PtGd (Pnma, No. 62) by r2SCAN meta-GGA => distance to the convex hull 0.0 meV/atom, E<sub>coh</sub> 6.13 eV per atom, D(E<sub>F</sub>) 0.53 per eV per atom, band-structure Sommerfeld coefficient γ<sub>band</sub> 2.50 mJ/(mol K²), theoretical density 12.94 g/cc, formation energy with SOC -1.246 eV per atom; vs experiment: formation enthalpy -218.6 kJ/mol (powder, direct synthesis calorimetry)